Computed values

antifluorite Rb2Te by PBE => compression modulus 11 GPa
Si2PS3 [P2/m] by HSE06+D3 => calculated Eg^dir 2.37 eV, density ρ 2.39 g/cc, energy relative to the most stable decomposition products 87 meV/atom
FeVWO7 [R3], double counting: following, kelvin: 600 by PBEsol+DMFT at 600 K, paramagnetic => DMFT spectral gap in the paramagnetic state 2.8 eV, largest long-lived local moment along one axis in paramagnetic DMFT 4.7 μ_B, maximum DMFT instantaneous local moment √⟨m_z²⟩ 4.69 μ_B
RbPd2Se3 [P-3m1] by HSE06 => calculated Eg^dir 1.35 eV
CdTe:P ([P] = 10^16.8 cm⁻³, growth temperature 485 °C, anion share 0.42) by VASP (PBEsol with hybrid band edges) => common logarithm of the number of holes per cubic centimeter 16.73, decimal logarithm of the solubility in atoms per cubic centimetre 16.49, supersaturation expressed as a chemical potential difference 0.0909 eV
Cr6GaGe [Pm-3] by r2SCAN => maximum local moment m_max 2.28 μ_B, saturation magnetisation μ_0M_s 0.00 T, spin polarization ratio at the Fermi energy (absolute value) 0.0 %, FM stabilisation energy against the most favourable competing order -111 meV per magnetic atom
Rb2LiRhBr6 [P-3m1] by r²SCAN+rVV10 => density ρ 4.38 g/cc, energy relative to the most stable decomposition products -9 meV/atom, cohesive energy 3.20 eV/atom
NaFe2Cl7 [P21] by PBE => magnetic moment per atom 0.0 Bohr magnetons per atom
Dy2S3 [Pnma] by r2SCAN => energy relative to the most stable decomposition products 14 meV/atom
HgZnS2 [P3m1], indium atom occupying a mercury lattice site (In_Hg) (site 2 of 3), 1-in-9 replacement by PBE (remark: doubtful) => net spin magnetic moment per cell 0.485 μ_B, largest single-site spin moment (m_max) 0.022 μ_B
cristobalite-like BPO4 by mBJ => effective mass of electrons 0.68 m₀
CaGa2 [P63/mmc] by PBE => ΔEf -0.5 eV/atom; vs observed: formation enthalpy -116 kJ/mol (at 298 K, by liquid-gallium solution calorimetry)
VTaTe4 [P2/m] by PBE+D3(BJ) => mean interlayer distance 6.475 Å
LaNi2Si2 [I4/mmm] by PBE => mean density of states in a window of roughly ±0.2 eV centred on EF 0.769 states/eV per atom
Ga2TeSe [R3m], ultrathin sheet, 2 ML by LDA => energy of cleavage 0.2 J/m²
rutile-type RhO2, (110) biaxial strain, ε = -4.5% by PET-MAD-S 1.6 (machine-learned potential) => energy relative to the unstrained structure 90.11 meV/atom, ⟨σ∥⟩ (tension positive) -34.73 GPa